Laboratory data

compound & method & unit cell volume \\
\hline
TiNI (Pmmn, 6 atoms per cell) & experiment & 124.1 Å³, or 20.68 Å³ per atom \\
Ho6GaCo2 (Immm, Z = 4, diffraction) & experiment & 853.8 Å³, or 23.72 Å³ per atom \\
CdS (cF8, F-43m, Z = 4) & experiment & 198.2 Å³, or 24.77 Å³ per atom \\
RuS2 (laurite, Pa-3, Z = 4, natural crystal, X-ray diffraction) & experiment & 174.7 Å³, or 14.56 Å³ per atom \\
Ni2MgSn (D0_3, Fm-3m, Z = 4) & experiment & 226.6 Å³, or 14.17 Å³ per atom \\
HfOs (CsCl type, Pm-3m, Z = 1) & experiment & 33.98 Å³, or 16.99 Å³ per atom \\
Th2Ru6C5 (P4/mbm, 26 atoms per cell, diffraction) & experiment & 347.6 Å³, or 13.37 Å³ per atom \\
CaRbFe4As4 (1144, P4/mmm, Z = 1) & experiment & 196.9 Å³, or 19.69 Å³ per atom \\